When potassium superoxide (KO2) [Cmce] is calculated with HSE06+D3, the frequency of the highest-intensity Raman-active mode at the HSE06 level is 148 1/cm, the dS/dΩ of the strongest Raman line with ω > 50 cm⁻¹ (HSE06) is 201.0 10⁻⁹ per cm and steradian, the sum of HSE06 scattering efficiencies of all Raman peaks above 50 cm⁻¹ excluding longitudinal optical phonons is 299.3 10⁻⁹ per cm and steradian, the area of the dominant Raman line normalised to that of the whole spectrum, from the HSE06 hybrid functional is 67 % and the frequency of the highest optical mode at Γ calculated with the HSE06 hybrid functional, neglecting LO–TO splitting is 1289 1/cm. In experiments on KO2 (I4/mmm), the highest zone-centre phonon is 1145 cm⁻¹ (powder, 295 K, Raman).